DFT results

1. In<sub>5</sub>Sn<sub>3</sub> [No. 123]: r²SCAN electronic density of states near the Fermi level (within about 0.4 eV) 0.448 states/eV per atom
2. tungsten(VI) dichloride dioxide (WO<sub>2</sub>Cl<sub>2</sub>) [No. 26], (100)-plane biaxial strain: -1%: rVV10 lowest ω<sub>opt</sub>(Γ) (< 0 if imaginary) 37.77 1/cm
3. Na<sub>3</sub>S<sub>6</sub>TiU<sub>2</sub> [No. 12]: r²SCAN transport spin polarization P<sub>t</sub> 100 %
4. CaIrPtSi2 [I-4m2]: MACE-MPA-0 (machine-learned potential) volume 17.1 Å3/atom
5. cubic La<sub>2</sub>O<sub>3</sub>(110) covered by LaOF(100): r²SCAN+rVV10 work of separation per unit area 2.02 J/m^2, minimum atom–atom distance between film and substrate 2.33 Å, interface dipole Δ 0.440 eV
6. CuH<sub>4</sub>K<sub>3</sub> [No. 59]: r²SCAN valence-band separation E<sub>v1</sub> − E<sub>v2</sub> 0.00 eV
7. paramontroseite vanadium dioxide [No. 62]: r²SCAN+U opposite-spin valence band edge below the VBM 1.33 eV, fully spin-polarised energy range at the bottom of the conduction band 0.83 eV
8. CuLa<sub>4</sub>Pt<sub>3</sub> [No. 6]: r²SCAN average net Bader charge per La atom 1.42 e, average net Bader charge per Pt atom -1.62 e, average net Bader charge per Cu atom -0.82 e
9. PdTiZr [No. 129], (001)-plane biaxial strain: -0.8%: PBEsol+SOC electronic density of states near the Fermi level (within about 0.2 eV) 0.926 states/eV per atom
10. La4TeSeS2 [P2/m]: r²SCAN+rVV10 real part of the dielectric constant at a wavelength of 633 nm -2.1, imaginary permittivity ε″ at 633 nm 2.7
11. GaLaOS<sub>2</sub> [No. 29]: HSE calculated energy band gap 3.57 eV [measured: GaLaOS2 (Pbcm): band gap 3.0 eV (diffuse reflectance)]
12. Al<sub>5</sub>MnPd<sub>4</sub> [No. 123]: GGA-PBEsol bulk elastic modulus 170 GPa